{"formula": "antifluorite Mg2Sn", "case": "-1.5% (001) biaxial strain", "xc": "optB88-vdW", "remark": "without LO-TO splitting", "top zone-centre optical mode [cm^-1]": 240, "experimental value": "unstrained Mg2Sn (antifluorite, Fm-3m): highest zone-centre phonon 221 cm⁻¹ (ceramic, 300 K, Raman spectroscopy)"}
{"formula": "Na2ZnSiTe4", "sg": "Pc, No. 7", "xc": "HSEsol", "calculated Eg (direct) [eV]": 2.66, "calculated band gap with SOC [eV]": 2.30, "calculated density [g/cm³]": 4.18, "formation energy with respect to competing phases [meV per atom]": 48}
{"formula": "WHfC2", "sg": "P-6m2, No. 187", "xc": "PBEsol", "density of states within about 0.2 eV of the Fermi energy [states/eV per atom]": 0.308, "average electron speed at the Fermi level [10⁵ m/s]": 7.194, "unscreened plasma energy averaged over polarisation directions [eV]": 5.968, "ħω_p,ab [eV]": 5.148, "c-axis Drude plasma frequency [eV]": 7.338, "(ρλ)_avg over directions [10⁻¹⁶ Ω m²]": 10.89}
{"formula": "Mo3TcC4", "sg": "P-6m2", "case": "(10-10) surface", "xc": "learned potential, on a structure that it relaxed and DFT didn't", "ΔE_ads of N* (MLFF energy, MLFF-optimised geometry) [eV]": -0.57}